First-principles data

CoNiSi4 (P4/mmm, tetragonal)
functional: r2SCAN
total magnetic moment per atom: 0.00 μB per atom

BePbN2 (I-42d)
functional: HSE06
computed band gap E_g: 1.19 eV

CaAl2O4 (P21/m, monoclinic)
functional: r2SCAN
modulus of rigidity: 100 GPa
E: 251 GPa

La4Zn3Sb8 (I-42m)
functional: r2SCAN+rVV10
Fermi-level DOS projected onto La 5d orbitals (per eV per La atom): 0.29
Fermi-level DOS projected onto La 4f orbitals (per eV per La atom): 0.069
Fermi-level DOS projected onto Zn 3d orbitals (per eV per Zn atom): 0.003
Fermi-level DOS projected onto Sb 5s orbitals (per eV per Sb atom): 0.018
Fermi-level DOS projected onto Sb 5p orbitals (per eV per Sb atom): 0.13

IrNi2Ge (P4/mmm)
functional: HSE06
DOS near E_F (about ±0.4 eV): 0.463 states/eV per atom

Fr2K4Fe2O5 (C2/m, monoclinic)
functional: r2SCAN+U shifted to the HSE06 gap
photon energy hν at the 1 per micron onset of direct absorption: 3.11 eV
computed blueshift of the absorption onset from the bandgap: 0.49 eV
photon energy hν at the 10 per micron onset of direct absorption: 3.61 eV
direct optical absorption coefficient α at λ = 589 nm: 0.00 per μm
theoretical maximum power conversion efficiency of a 0.5 μm thick solar cell from direct absorption: 2.8 %

CeRhAs (Pnma, orthorhombic)
functional: PBE+D3, Reuss's bound, as under hydrostatic pressure
bulk modulus B_0: 98 GPa
experimental value: bulk modulus 70 GPa (250 K, synchrotron powder XRD in a diamond anvil cell to 2.5 GPa)

CoMnS3(010) slab (P21/m, monoclinic), 8.2 Å film
functional: PBEsol+DMFT
largest lasting magnetic moment of any d shell in the paramagnetic regime: 2.111 Bohr magnetons
max. d-shell μ_inst: 2.665 Bohr magnetons

ordered Cs1.5Rb0.5AgSb (Pm, monoclinic), recoil-free γ-ray resonance absorption by antimony-121
functional: r2SCAN+rVV10
mean IS (vs. InSb): 1.00 mm/s

In2Ga2NAs3 (R3m, rhombohedral)
functional: LDA
DOS near E_F (about ±0.2 eV): 0.141 states/eV per atom

Mg5P8 (C2/m, monoclinic)
functional: r2SCAN
n(P 3p) per atom summed over filled states: 4.1
occupied P 3p band center relative to the valence band maximum: -3.27 eV

Zr6RuS (P-1, triclinic)
functional: MACE-MPA-0 (machine-learned potential)
bulk modulus B_0: 116 GPa

ordered YNiGe0.5Si0.5 (P-6m2, hexagonal)
functional: HSE06
remark: doubtful: it includes the strain energy of another functional's geometry
heat of formation: -0.81 eV/atom

GaAl2Te3 (C2/m, monoclinic), at 300 K
functional: r2SCAN+rVV10
size of cubic forces relative to harmonic forces in per cent for classical thermal motion: 18
four-phonon scattering as a percentage of all scattering of heat-carrying phonons: 9
tunnelling contribution as a percentage of thermal conductivity: 1

Rb3LaCl6 (R-3)
functional: SevenNet-0 (machine-learned potential)
lowest zone-center optical phonon frequency (negative if imaginary): 38.87 1/cm

MgZr4N5 (I4/m, tetragonal)
functional: r2SCAN
heat of formation: -1.83 eV/atom

AgSnSbS4 (Imma, orthorhombic), recoil-free γ-ray resonance absorption by antimony-121
functional: r2SCAN
Sb isomer shift relative to InSb: -9.34 mm/s
Sb Mössbauer quadrupole coupling constant e²qQ: -0.98 mm/s
principal component of the electric field gradient at the antimony site: 2.23 ×10²¹ V/m²
η of the EFG at Sb: 0.80

ordered MgSe0.2S0.8 (I4/mmm, tetragonal)
functional: HSE06
computed band gap E_g: 3.51 eV

C14H16MnN2O6 (P21/c, monoclinic)
functional: r2SCAN+rVV10 shifted to the HSE06 gap
photon energy hν at the 1 per micron onset of direct absorption: 3.50 eV
computed blueshift of the absorption onset from the bandgap: 0.15 eV
photon energy hν at the 10 per micron onset of direct absorption: 5.66 eV
direct optical absorption coefficient α at λ = 589 nm: 0.00 per μm
theoretical maximum power conversion efficiency of a 0.5 μm thick solar cell from direct absorption: 0.8 %

Cs2SnCl2I2 (I4/mmm, tetragonal)
functional: LDA
mean atomic volume: 38.6 Å3/atom

SrSn2Te3 (P-3m1, trigonal)
functional: r2SCAN+rVV10 and r2SCAN
frequency of the strongest IR mode: 35 1/cm
maximum IR mode intensity: 1379 km/mol
total integrated IR intensity: 2765 km/mol
highest polar LO phonon frequency: 161 1/cm

Ba2PdIn2 (C2/m, monoclinic)
functional: r2SCAN
density of states at the Fermi energy: 0.74 per eV per atom

Ti3Sn7O20 (Cmmm, orthorhombic), holes in the valence band
functional: HSE06 with spin–orbit coupling
900 K Seebeck coefficient when doped to 1e+18 carriers per cubic centimeter: 697 μV K⁻¹
900 K Seebeck coefficient when doped to 1e+19 carriers per cubic centimeter: 499 μV K⁻¹
900 K Seebeck coefficient when doped to 1e+20 carriers per cubic centimeter: 304 μV K⁻¹
900 K Seebeck coefficient when doped to 1e+21 carriers per cubic centimeter: 131 μV K⁻¹

SrNbH5 (Pnnm)
functional: r2SCAN
heat of formation: -0.44 eV/atom